First-principles data

NiAs2 [C2/c]; PET-OMAD-S (machine-learned potential); volume per atom 17.1 A^3/atom [experiment: NiAs2 (Pnnm): volume 16.29 Å³/atom (diffraction)]
Sr3BeN2O [P4/mmm]; DFT-PBEsol; volume per atom 16.9 A^3/atom
Ca9O2F14 [P-3]; DFT-r2SCAN; volume per atom 14.5 A^3/atom
Ba3Au3Ga2 [Cmcm]; DFT-r2SCAN; volume per atom 29.0 A^3/atom
Zr5AlC2 [P-6m2]; DFT-r2SCAN; volume per atom 18.1 A^3/atom
AlBiO3 [C2/m]; DFT-PBEsol; volume per atom 12.1 A^3/atom
Y3Ag4AsS8 [R-3m]; DFT-r2SCAN; volume per atom 20.9 A^3/atom
Ti2Pt [I4/mmm]; DFT-r2SCAN; volume per atom 15.9 A^3/atom
WMoIrCu [Pmm2], uniaxially strained by +1% along [010]; PET-OMat-S (machine-learned potential); volume per atom 14.6 A^3/atom
AsFCl2 [Cm], external pressure of 3 GPa; SevenNet-0+D3(BJ) (machine-learned potential); volume per atom 20.3 A^3/atom
SrGdBi [I4/mmm]; r2SCAN+rVV10; volume per atom 34.5 A^3/atom
TlAg2AsO4 [I-42m]; DFT-r2SCAN; volume per atom 15.8 A^3/atom